Computed values

W2V2CN3 [#65], in the Ti2V2CN3 lattice / HISS / computed VBM–CBM gap 0.00 eV
La2Ni3PdGa2 [P3m1] / DFT (r2SCAN) / CIE L* 79 / redness (a*) -2 / CIE 1976 b* coordinate 5 / CIELAB chroma 6
LiGaS2 [Pna21], on the r2SCAN structure / QSGW / computed VBM–CBM gap 5.51 eV; vs experiment: band gap 4.15 eV (orthorhombic Pna21, single crystal, optical absorption)
SnBNSe [#4] / hybrid DFT (HSE06) / computed direct band gap 1.97 eV
Ag3VS4 [#215] / DD-r2SCANH with spin-orbit coupling / computed VBM–CBM gap 2.15 eV
SrPt2B2C [#139] / DFT (PBEsol) / min. optical phonon freq. at Γ (imag. as negative) 109.6 cm-1 / phonon-limited basal-plane resistivity at 300 K 15.43 μΩ cm / c-axis electron-phonon resistivity at 300 K 12.19 μΩ cm / electron-phonon coupling parameter 0.218 / average distance an electron travels between collisions at 300 K 20.33 nm
vysotskite (PdS) [P42/m], (101) surface, ending in Pd over 2 S, from the bulk band edges / DFT (r2SCAN) / surface ionization energy 5.72 eV
CdSe2O5 [C2/c] / DFT (r2SCAN) / formation energy per atom -0.97 eV/atom; vs experiment: CdSe2O5 (phase not stated): formation enthalpy -1.0727 eV/atom (298 K)